{"formula": "SrMg6In4", "sg": "P-6m2", "xc": "r²SCAN", "formation enthalpy [eV per atom]": -0.2}
{"formula": "LaCuAl", "sg": "C2/m", "xc": "r²SCAN", "formation enthalpy [eV per atom]": -0.4}
{"formula": "Ta2W2Pt", "sg": "P4/nmm", "xc": "revTPSS", "formation enthalpy [eV per atom]": -0.3}
{"formula": "ordered ZnSe0.25S0.75", "sg": "Pmn21", "xc": "r²SCAN", "formation enthalpy [eV per atom]": -0.9}
{"formula": "Pt2TiO6", "sg": "Pbcn", "xc": "r2SCAN+U", "formation enthalpy [eV per atom]": -1.6}
{"formula": "C54 TiSi2", "sg": "Fddd", "expt.": "formation enthalpy = -171 kJ/mol (solute-solvent drop calorimetry)", "xc": "PET-OMATPES (a learned potential that was trained on r2SCAN), at its own relaxed structure and not DFT's", "formation enthalpy [eV per atom]": -0.5}
{"formula": "Mg2Cd2Se3Te", "sg": "C2", "xc": "r²SCAN", "formation enthalpy [eV per atom]": -1.0}
{"formula": "Al5O7(OH)", "sg": "P63mc", "xc": "r²SCAN", "formation enthalpy [eV per atom]": -3.1}
{"formula": "nickel dioxide", "sg": "P63/mmc", "xc": "r2SCAN+U+rVV10", "formation enthalpy [eV per atom]": -0.7}
{"formula": "Hf2ZrCo3", "sg": "P4/mmm", "xc": "r²SCAN", "remark": "doubtful", "formation enthalpy [eV per atom]": -0.4}
{"formula": "Pd3S", "sg": "R32", "xc": "r²SCAN", "formation enthalpy [eV per atom]": -0.1}
{"formula": "BaSrAgZn", "sg": "Amm2", "xc": "r²SCAN", "formation enthalpy [eV per atom]": -0.2}